First-principles data

## CdSbCl (Ima2, #46)
r²SCAN+rVV10 results
hole mass (along c): 0.14 m_e
hole mass (along b): 0.31 m_e
hole mass (along a): 1.8 m_e

## Zr<sub>3</sub>SnO (Cmcm, #63)
Ziman's formula (on r²SCAN's electron-phonon coupling, with PBEsol's spin-orbit correction) results
rise of the phonon-limited resistivity with temperature at 300 K in r2SCAN, with any correction for spin-orbit coupling: 0.372 % per K

## Hf<sub>3</sub>N<sub>4</sub> (Pnma, #62)
r2SCAN results
energy above hull: 0.0 meV/atom
cohesive energy: 7.34 eV/atom
density: 11.6 g/cm³
formation energy with spin-orbit coupling: -1.870 eV/atom
experiment: Hf3N4 (cubic (c-Hf3N4), I-43d): density 13.06 g/cm³

## Na<sub>2</sub>SrGeS<sub>4</sub> (R3c, #161)
PBEsol results
volume: 23 Å³/atom
experiment: volume 23.15 Å³/atom (296 K, diffraction)

## Y<sub>3</sub>Zr<sub>2</sub>Sb<sub>3</sub> (P6<sub>3</sub>/mcm, #193)
r²SCAN+rVV10 results
electrons per atom (filled shells, Sb 5p): 3.7
band centre from the Fermi level (filled shells, Sb 5p): -3.39 eV

## (101) La<sub>2</sub>HfO<sub>5</sub> surface (Pnma, #62), terminated by a half-occupied layer of O, with Hf beneath
r2SCAN results
calculated gap at face: 3.38 eV

## RaFe<sub>2</sub>Se<sub>4</sub> (I4/m, #87)
r²SCAN+rVV10 results
electron mass (in the ab plane): 2.2 m_e
electron mass (along c): 3.0 m_e

## Nb<sub>2</sub>Ru<sub>2</sub>Ir (I4/mmm, #139)
r2SCAN results
volume: 15 Å³/atom

## ScHSSe (Cmc2<sub>1</sub>, #36), (010) in-plane biaxial strain of +1%
LDA results
hole mass (harmonic mean over directions): 0.482 m_e

## Ti<sub>5</sub>CuGa<sub>3</sub> (P6<sub>3</sub>/mcm, #193)
r2SCAN results
quadrupole coupling size (Ga): 19.8 MHz
highest NQR line (Ga): 10.1 MHz

## Ag<sub>5</sub>Ga<sub>2</sub>Sn<sub>2</sub> (P-1, #2)
r2SCAN results
reflectance (450 nm): 72 %
reflectance (550 nm): 72 %
reflectance (633 nm): 72 %
reflectance (650 nm): 72 %

## MnCoAs (F-43m, #216)
r2SCAN results
formation energy: -0.2 eV/atom